Computed values

compound  symmetry  system  functional  remark  result  experimental value
ZrSe2  P21/m  with the lattice vectors of ZrS2  BLYP  -  computed min. direct gap 0.769 eV  unstrained ZrSe2 (P-3m1): smallest direct gap 1.61 eV
Rb2PbI2F2  I4/mmm  -  r²SCAN+rVV10  -  rubidium electric field gradient (V_zz) 1.97 ×10²¹ V/m²; EFG asymmetry parameter η at the Rb site 0.00; unsigned quadrupole coupling constant (QCC) of Rb 6.36 MHz; max. NQR freq. (Rb) 3.18 MHz; lead electric field gradient (V_zz) -23.2 ×10²¹ V/m²; EFG asymmetry parameter η at the Pb site 0.00  -
Ca6ZrSe8  Fm-3m  (001) biaxial strain, ε_∥ = -2.25%, ε_⊥ = 0  HSE06  -  computed band gap E_g 2.45 eV  -
(201) Ca6Cu2Sn7 surface  C2/m  Ca termination above Ca and Ca and, on the other side, Sn termination above Ca  r2SCAN  -  γ_avg 0.51 J/m^2; mean tensile surface stress τ (in-plane average) 0.6 N/m  -
LaAgMo2O8  I-4  -  r2SCAN  signs depend on the cell's orientation  d14 -4.4 pC/N; d15 -9.6 pC/N; d31 -2.7 pC/N; d36 6.7 pC/N  -
Ti2Co2Cu  Immm  -  r2SCAN  -  V/N 13.1 Å3/atom  -
Rb5Ge2O6  C2/c  -  r2SCAN  -  enthalpy of formation -1.68 eV/atom  -
I4/mmm TiAl3(001) on P63mc PbI2(0001) [4H polytype]  -  -  r²SCAN+rVV10  -  d_min (film–substrate) 2.86 Å  -
Ag  Im-3m  uniaxial ε_[001] = +3.6%, ε_⊥ = 0  optB88-vdW  -  average DOS within approximately ±0.2 eV of the Fermi level 0.282 states/eV per atom; average electron speed at the Fermi level 13.96 10⁵ m/s  -
Cu3Co3Te8  R-3m  -  r2SCAN  -  Im ε_inter at ħω = 0.5 eV 32; Im ε_inter at ħω = 0.75 eV 28; Im ε_inter at ħω = 1 eV 27; Im ε_inter at ħω = 1.25 eV 16; Im ε_inter at ħω = 1.5 eV 18; Im ε_inter at ħω = 2 eV 17  -
NiAs(10-10) on NbC(100)  -  -  r²SCAN+rVV10  -  work of separation 1.13 J/m^2; d_min (film–substrate) 2.03 Å; contact potential difference Φ(NiAs) − Φ(NbC) 1.39 eV  -
C9H13N3O4  P-1  -  r²SCAN+rVV10  -  energy above the ground-state hull 128 meV per atom; atomisation energy per atom 4.75 eV/atom; crystallographic density D_x 1.51 g/cm^3  -
LaPdPt2Al2  P-3m1  -  r2SCAN  -  orbital-resolved DOS at E_F for La 5d (eV⁻¹ per La atom) 0.65; orbital-resolved DOS at E_F for La 4f (eV⁻¹ per La atom) 0.080; orbital-resolved DOS at E_F for Pd 4d (eV⁻¹ per Pd atom) 0.15; orbital-resolved DOS at E_F for Pt 5d (eV⁻¹ per Pt atom) 0.16; orbital-resolved DOS at E_F for Al 3p (eV⁻¹ per Al atom) 0.51  -
MnAlF5  Immm  -  r²SCAN+U  -  Mn 3d PDOS per atom integrated over occupied states 5.1; occupied Mn 3d band center relative to the valence band maximum -1.66 eV; Al 3p PDOS per atom integrated over occupied states 0.5; occupied Al 3p band center relative to the valence band maximum -5.76 eV; F 2p PDOS per atom integrated over occupied states 5.7; occupied F 2p band center relative to the valence band maximum -4.33 eV  -
HfAuZn2  Cmcm  -  r2SCAN  -  unsigned quadrupole coupling constant (QCC) of Zn 4.52 MHz; max. NQR freq. (Zn) 1.35 MHz  -
FeNi2BeB2  Fmm2  -  r2SCAN  -  shear modulus 78 GPa; E 210 GPa  -
UB2  P6/mmm  -  PET-OMat (a learned potential that was trained on PBE), at its own relaxed structure and not DFT's  -  enthalpy of formation -0.58 eV/atom  formation enthalpy -161.6 kJ/mol (298 K)
YCrSe3  Pnma  -  r2SCAN  -  energy above the ground-state hull 55 meV per atom; atomisation energy per atom 4.50 eV/atom; crystallographic density D_x 5.82 g/cm^3  -
In4Sn  C2/m  -  r2SCAN  elastically unstable  crystallographic density D_x 7.23 g/cm^3  -
K3Tl2InO6  C2/m  -  r2SCAN  -  computed E_g (direct) 1.73 eV; bandgap calculated with spin–orbit coupling (SOC) 1.59 eV  -
RuMo2Se4  P-1  positive charge carriers (holes)  HSE06 + spin-orbit coupling  -  S (600 K, doping 1e+18 cm⁻³) 537 uV/K; S (600 K, doping 1e+19 cm⁻³) 342 uV/K; S (600 K, doping 1e+20 cm⁻³) 169 uV/K; S (600 K, doping 1e+21 cm⁻³) 71 uV/K  -
(107) La3Cu4P4O2 surface  I4/mmm  Cu termination above O  r2SCAN  -  Δz of surface Cu (positive away from the slab center) -0.32 Å  -
CaMg3O4  Pmmm  at 300 K  r2SCAN  -  κ_L ∥ a (within one 100 nm grain) 9.1 W/m-K; lattice thermal conductivity κ_L of an individual 100 nm crystallite along the b axis 5.9 W/m-K; c-axis κ_ph within one 100 nm crystallite 5.8 W/m-K  -
LaYSn6  P4/mmm  -  r2SCAN  -  orbital-resolved DOS at E_F for La 5d (eV⁻¹ per La atom) 0.54; orbital-resolved DOS at E_F for La 4f (eV⁻¹ per La atom) 0.24; orbital-resolved DOS at E_F for Y 4d (eV⁻¹ per Y atom) 0.53; orbital-resolved DOS at E_F for Sn 5s (eV⁻¹ per Sn atom) 0.10; orbital-resolved DOS at E_F for Sn 5p (eV⁻¹ per Sn atom) 0.47  -